DFT results

| Compound | Symmetry | Functional | B$_0$ [GPa] | expt. |
|---|---|---|---|---|
| Fe3Rh4In | P4/mmm | DFT (r2SCAN) | 199 | - |
| cubic Laves phase GdAl$_2$ | - | HSEsol | 85 | bulk modulus = 80 GPa |
| orthorhombic ordered Y$_2$Se$_{0.5}$S$_{2.5}$ | Immm, no. 71 | r2SCAN+rVV10 | 77 | - |
| orthorhombic Fe$_2$CoNi | Pmmm, no. 47 | DFT (r2SCAN) | 191 | - |
| tetragonal ordered SrTe$_{0.8}$Se$_{0.2}$ | I4/mmm, no. 139 | r2SCAN+rVV10 | 38 | - |
| Ag2SiO3 | P212121 | r2SCAN+rVV10 | 102 | - |
| orthorhombic SnSe | Pnma, no. 62 | r2SCANh, Reuss's bound, as under hydrostatic pressure | 22 | bulk modulus = 31.1 GPa (alpha-SnSe, GeS type, orthorhombic Pnma, synchrotron powder XRD in DAC) |
| hexagonal Pt$_2$InSb | P-6m2, no. 187 | DFT (r2SCAN) | 141 | - |
| AlVNb2O8 | Cm | PET-OMat-S (machine-learned potential) | 163 | - |
| triclinic FeSb$_2$F$_8$ | P-1, no. 2 | r2SCAN+U+rVV10 | 36 | - |
| tetragonal ordered Cd$_{0.75}$Zn$_{0.25}$Se | I-42m, no. 121 | PET-OMat-S (machine-learned potential) | 46 | - |
| tetragonal Al$_4$SnSb$_2$Te | I-4, no. 82 | r2SCAN+rVV10 | 53 | - |
| cubic In$_{16}$BAs$_{15}$ | I-43m, no. 217 | r2SCAN+rVV10 | 60 | - |
| cubic Ta$_2$TiIr | Fm-3m, no. 225 | hybrid DFT (HSE06) | 239 | - |
| rhombohedral Na$_4$CdP$_2$ | R-3m, no. 166 | r2SCAN+rVV10 | 27 | - |
| 12H-SiAlON (Al$_5$SiO$_2$N$_5$) | P6$_3$mc, no. 186 | DFT (r2SCAN) | 225 | - |